DFT results

crystal  symmetry  system  observed  theory  remark  result
Fm-3m Rh2P(110)/Pnma Bi2S3(100) interface  -  -  -  r2SCAN+rVV10  this method failed a lab check: work of separation  work of separation 1.09 J/m²
MgCrMn2B4  Pmmm  -  -  SevenNet-0 (machine-learned potential)  -  volume 8.8 Å³/atom
BaLaMg2Ru  P4/mmm  -  -  r²SCAN  -  unscreened plasma energy of free electrons 4.30 eV; least unscreened plasma energy over polarisations 3.73 eV; lowest plasmon 11.55 eV; sunlight absorbed by an opaque piece 46 %; daylight through a 10 nm film 35 %; width of hyperbolic range 0.00 eV
YScGa2  Amm2  -  -  r²SCAN  -  site moments (Y) 0.06 μB; site moments (Sc) 0.12 μB
zinc telluride  R3m  -  ZnTe (cubic, F-43m): static permittivity 9.7 (298 K)  PBEsol  doubtful  static dielectric constant 11.1
MgZnTeSe  R3m  magnesium vacancy  -  r2SCAN+rVV10 with HSE06 band edges  further charges may be stable  emission width at 300 K (electron capture at charge -1) 0.37 eV
Mn3Al2Si4  C2  -  -  r²SCAN  -  net magnetic moment 0.00 μB/atom
Tl2VBr4F2  I4/mmm  -  -  r2SCAN+U+rVV10  -  field gradient Vzz (Tl) -2.59 ×10²¹ V/m²; field gradient's asymmetry (Tl) 0.00; field gradient Vzz (V) -3.65 ×10²¹ V/m²; field gradient's asymmetry (V) 0.00; quadrupole coupling size (V) 4.59 MHz; highest NQR line (V) 0.984 MHz
Na2O  Fm-3m  -  -  r²SCAN  -  mean on site force constant (Na) 67 N/m; mean on site force constant (O) 94 N/m
InGaSe2Te  Cm  biaxially strained by -2.25% in the (001) plane, cell otherwise fixed  -  optPBE-vdW  -  lowest optical phonon at the zone centre (negative if imaginary) 11.32 cm⁻¹
beta-Ga2O3  C2/m  Al on Ga's site next to S on O's site  -  r²SCAN  the host may rearrange around Al_Ga–S_O(+4); S_O(+4) may not be converged; the host may rearrange around S_O(+4)  binding energy (positive if they attract) (Al_Ga(0) + S_O(+4) → Al_Ga–S_O(+4)) -0.05 eV
AgC5N6H3  P21/c  under uniaxial strain of +1.2% in the [001] direction  unstrained AgC5N6H3 (P21/c): volume 10.72 Å³/atom (273 K, diffraction)  PBEsol  doubtful: the cell isn't fully relaxed  volume 10.8 Å³/atom